Simulation summary

| formula | symmetry | case | method | remark | theoretical VBM–CBM gap [eV] | experiment |
|---|---|---|---|---|---|---|
| Sc2BiTe | Pbcm | - | r²SCAN+rVV10 | - | 0.0 | - |
| trigonal ordered Mg0.5Zn0.5O | P3m1 | superlattice with a 3 + 3 repeat | M06-SX | - | 3.4 | Mg0.5Zn0.5O (alloy): band gap = 4.5 eV (film) |
| triclinic RuRhBiO6 | P1 | - | r²SCAN+rVV10 | - | 0.0 | - |
| SnTaS2 | P63/mmc | - | HSE06 | - | 0.0 | band gap = 0 eV (a metal, no gap) |
| YCuSn | P63/mmc | - | HSE06 | - | 0.0 | - |
| triclinic Bi2V3P6O24 | P1 | - | HSE06 | - | 2.1 | - |
| B13C3N12 | P-3m1 | - | HSE06 | - | 1.6 | - |
| orthorhombic LaAtBr | Cmcm | - | HSE06 | - | 0.0 | - |
| orthorhombic CrTiHf2N4 | Pmm2 | (100) biaxial strain, ε_∥ = +1.6%, ε_⊥ = 0 | HSE06 | - | 0.0 | - |
| hexagonal KSi2O3N | P6322 | - | HSE06 | - | 5.6 | - |
| LiNaAlGaS4 | I-4 | - | TM | - | 3.4 | - |
| monoclinic TaSiC2 | Cm | - | HSEsol | - | 0.0 | - |
| tetragonal PdLa2RaO5 | P4/mbm | - | r2SCAN | - | 2.7 | - |
| tetragonal Mg2KRbH6 | P4/mmm | - | HSE06 | - | 3.4 | - |
| tetragonal Zr2Pr2O5S2 | I4/mmm | - | HSE06 | doubtful | 3.0 | - |
| monoclinic Zn3Ca3Si | C2/m | - | r2SCAN | - | 0.0 | - |
| orthorhombic Nb6TaTi5 | Cmmm | - | r2SCAN | - | 0.0 | - |
| monoclinic Mo4SSe3Te4 | Cm | at a pressure of 8 GPa | PBE0@PBE | - | 1.2 | - |
| monoclinic Ga4Sc2Ba6O15 | Cc | - | DD-RSH-CAM with spin-orbit coupling | - | 6.4 | - |
| tetragonal BaRbTeF | P4/nmm | - | HSE06 | - | 2.6 | - |
| Mg2Rh5ZnAs2 | P4/mbm | - | r2SCAN | - | 0.0 | - |
| rocksalt lead monotelluride | Fm-3m | - | r²SCAN+D3 | - | 1.1 | band gap = 0.3 eV (rock-salt) |
| dolomite-type CdMgC2O6 | R-3 | - | r²SCAN+D4 | - | 4.5 | - |
| half-Heusler RhHfAs | - | - | HSE06 | - | 1.0 | - |